Measurements on AgSbF6 (Ia-3) find a volume of 14.70 Å³/atom (diffraction).
Task: estimate the r²SCAN+rVV10 result for silver hexafluoroantimonate(V) in R-3, rhombohedral.
Answer: V/N 13 Å³ per atom